Calculated properties

[HSE06 + spin-orbit coupling] BaAu2SiSe3S (P1): intrinsic conductivity normalised by the relaxation time τ at 900 K = 0.00057 ×10¹⁸ per Ω m s
[r2SCAN] AgAuGa2O4 (P-6m2), at 300 K: phonon frequency below which 50% of the heat is carried for a grain size of 100 nm = 105 cm⁻¹, phonon frequency below which 90% of the heat is carried for a grain size of 100 nm = 265 cm⁻¹
[r2SCAN] K2LaReO6 (Fm-3m): volume per atom = 15 Å3/atom
[HISS] CrAl2Ga2 (Fmmm): G_VRH = 79.57 GPa, modulus of elasticity (Hill average) = 191.8 GPa, largest normal-mode wavenumber at the simulation cell's Brillouin-zone center = 444.4 cm⁻¹, Poisson's ratio (Hill) = 0.205, polycrystalline P-wave velocity = 6.756 km s⁻¹, speed of sound (shear waves, polycrystal) = 4.116 km s⁻¹
[r2SCAN+U] BaNdMn2O5 (P4/mmm): absolute value of eQV_zz/h at the manganese nucleus = 1.43 MHz, highest Mn NQR frequency = 0.428 MHz
[r2SCAN] IrSbTe (P213), evaluated at temperature T = 300 K: κ_L = 18 W/(m K), lattice thermal conductivity κ_pure of isotopically pure material = 18 W/(m K), phonon thermal conductivity κ_ph in grains of size 100 nm = 9.1 W/(m K), thermal diffusivity of the lattice = 10 mm²/s, heat capacity at constant volume (C_v) = 1.77 MJ/(m³ K), C_v-weighted anharmonic phonon linewidth as % of frequency = 0.17
[r2SCAN] MnIr2Ni6 (P-1), (001) surface, 21.6 Å film (remark: not the ground state): workfunction = 4.4 eV
[r2SCAN + spin-orbit coupling] rock-salt YBi (Fm-3m), electrons (remark: The undoped crystal's own electrons and holes change the coefficient by 10 μV/K or more up to 10²¹ per cm³ at 300 K, up to 10²¹ at 600 K and up to 10²¹ at 900 K, and the second set's often at heavier doping and lower temperature too. Those values hang on the overlap, and on giving electrons and holes the same relaxation time. r2SCAN can close a real gap. HSE06 gives these bands no gap): thermopower at room temperature for a doping level of 1e+18 cm⁻³ = -7 μV/K, thermopower at room temperature for a doping level of 1e+19 cm⁻³ = -7 μV/K, thermopower at room temperature for a doping level of 1e+20 cm⁻³ = -7 μV/K, thermopower at room temperature for a doping level of 1e+21 cm⁻³ = -9 μV/K
[r2SCAN+rVV10 with HSE06 band edges] Mg4SnSe6 (Cc), Sn_Mg center, Wyckoff position 4a (0.13, 0.1, 0.79) (remark: further charges may be stable): photoluminescence linewidth at room temperature for recombination of a conduction-band electron with the defect in charge state +1 = 0.39 eV
[PET-MAD-S 1.6+D3(BJ) (machine-learned potential)] Ga4Te2SeS (R3m): bulk elastic modulus = 29 GPa
[r2SCAN+U] Sr2MnSbO6 (I4/m): Sr RMS displacement per axis at 298 K = 0.081 angstrom, Mn RMS displacement per axis at 298 K = 0.061 angstrom, Sb RMS displacement per axis at 298 K = 0.052 angstrom, O RMS displacement per axis at 298 K = 0.089 angstrom
[r2SCAN] Ba2InGa4Sn3 (P-4m2): absolute value of eQV_zz/h at the indium nucleus = 161 MHz, highest In NQR frequency = 26.9 MHz
[r2SCAN+U] BiFeSbO6 (P312): phonon free energy at 50 K = 62 meV/atom, phonon free energy at 100 K = 60 meV/atom, phonon free energy at 200 K = 50 meV/atom, phonon free energy at 298 K = 33 meV/atom, phonon free energy at 600 K = -57 meV/atom, phonon free energy at 1000 K = -232 meV/atom
[r2SCAN] elpasolite Cs2NaInF6: volume per atom = 18 Å3/atom [measured: volume = 17.65 Å³/atom (diffraction)]
[r2SCAN+rVV10] non-crystalline germanium-arsenic-antimony-selenium (12 at.% Ge, 17 at.% As, 27 at.% Sb and 44 at.% Se) (remark: a learned potential made the glass): mean Born effective charge of arsenic = -0.19 e, mean Born effective charge of germanium = 2.22 e, mean Born effective charge of antimony = 2.22 e, mean Born effective charge of selenium = -1.87 e
[r2SCAN] AgHf2BO6 (P-1): formation enthalpy = -2.9 eV atom⁻¹
[PBEsol+DMFT] Ti2Te (P63/mmc): highest long-lived on-site d-electron moment in the paramagnetic (PM) phase = 0.143 μ_B, largest instantaneous d-electron local moment = 1.671 μ_B, ratio of the quasiparticle effective mass to the band mass = 1.232
[r2SCAN+rVV10] Sr10Bi4O3(103) (I4/mmm), terminated by a half-occupied layer of Sr over SrO: outward shift δz of outer Sr atoms with respect to mid-slab = 0.18 angstrom
[r2SCAN+rVV10 with HSE06 band edges] ScPSe3S (P-1), Zr on Sc's site (remark: further charges may be stable): ZPL energy for hole capture by the 0 charge state = 1.42 eV, lattice relaxation energy for hole capture by the 0 charge state = 0.14 eV, emission peak energy for radiative hole capture in charge state 0 = 1.28 eV, emission linewidth at room temperature for hole capture by the 0 charge state = 0.20 eV
[r2SCAN] Y4GaSe3 (I4/mmm): theoretical density = 5.61 g cm⁻³, E_hull (compound itself excluded from the hull) = -8 meV/atom, E_coh = 5.14 eV atom⁻¹, DOS(E_F) = 0.25 per eV per atom
[r2SCAN] Y3Pd12Cu (P4/mmm): average Bader volume per Y atom = 13.1 Å³, average Bader volume per Pd atom = 17.7 Å³, average Bader volume per Cu atom = 11.7 Å³
[r2SCAN + spin-orbit coupling] Ba9Nb2(N3)N9 (P-1): energy separation of the spin-split valence bands = 0.00 meV, spin-splitting parameter α of the valence band = 0.00 eV Å, conduction band spin-splitting energy = 0.00 meV, coefficient α of the linear-in-k spin splitting in the conduction band = 0.00 eV Å
[r2SCAN+rVV10] C13H10FNO4S (Pc): occupation n_2p per C atom = 2.9, occupied C 2p band center relative to the valence band maximum = -4.25 eV, occupation n_1s per H atom = 0.7, occupied H 1s band center relative to the valence band maximum = -5.23 eV, occupation n_2p per O atom = 4.6, occupied O 2p band center relative to the valence band maximum = -2.73 eV
[r2SCAN] Sr2MgPtO6 (R-3), evaluated at temperature T = 300 K: κ_L = 1.9 W/(m K), lattice thermal conductivity κ_pure of isotopically pure material = 1.9 W/(m K), phonon thermal conductivity κ_ph in grains of size 100 nm = 1.8 W/(m K), thermal diffusivity of the lattice = 0.69 mm²/s, heat capacity at constant volume (C_v) = 2.71 MJ/(m³ K), C_v-weighted anharmonic phonon linewidth as % of frequency = 3.5
[r2SCAN] La3V2N6 (I4/mmm): S11 + S12 at 0 K = 2.82 1/TPa, elastic compliance S13 at 0 K = -0.87 1/TPa, elastic compliance S33 at 0 K = 4.14 1/TPa
[r2SCAN and r2SCAN+rVV10] BaLaAuTe2Se (Cmcm) (remark: has imaginary modes): electronic dielectric constant = 8.31, refraction index = 2.88, birefringence = 0.092, sub-bandgap reflectance = 0.235, α_e = 31.9 Å³ per formula unit, highest longitudinal-optic (LO) polar mode frequency = 179 cm⁻¹
[CCSD(T) embedded in RPA+] rhombohedral LaAlO3, W_i diffusion, +2 charge state, unpaired electrons: 2 (remark: If the spin changes on the way, to 0 unpaired electrons, the barrier in r2SCAN could be as low as 1.05 eV, or lower if opposite spins part; If the spin changes on the way, to 0 unpaired electrons, the barrier in HSE06 could be as low as 1.02 eV, or lower if opposite spins part; The program warned of embedding_open_shell_cut; this method missed its lab check): migration energy along the [1 2 -1] direction = 1.62 eV
[r2SCAN + spin-orbit coupling] Na2PtO3 (Fddd), electrons: thermopower at room temperature for a doping level of 1e+18 cm⁻³ = -637 μV/K, thermopower at room temperature for a doping level of 1e+19 cm⁻³ = -440 μV/K, thermopower at room temperature for a doping level of 1e+20 cm⁻³ = -248 μV/K, thermopower at room temperature for a doping level of 1e+21 cm⁻³ = -94 μV/K
[r2SCAN] MgHfRhIn (P4mm): R(450 nm) = 51 %, R(550 nm) = 53 %, R(633 nm) = 59 %, R(650 nm) = 59 %
[PBEsol] Li12Ca2La2Te3 (P4/nmm): bulk elastic modulus = 24 GPa
[vdW-DF3-opt2] Ba3V2O8 (R-3m): calculated minimum vertical gap between the valence and conduction bands = 3.89 eV [measured: optical gap = 4.0 eV (rhombohedral, fundamental absorption boundary, optical absorption)]
[r2SCAN] Y17Al12 (I-43m): interband imaginary permittivity ε″ at 0.5 eV = 93, interband imaginary permittivity ε″ at 0.75 eV = 60, interband imaginary permittivity ε″ at 1 eV = 50, interband imaginary permittivity ε″ at 1.25 eV = 35, interband imaginary permittivity ε″ at 1.5 eV = 26, interband imaginary permittivity ε″ at 2 eV = 22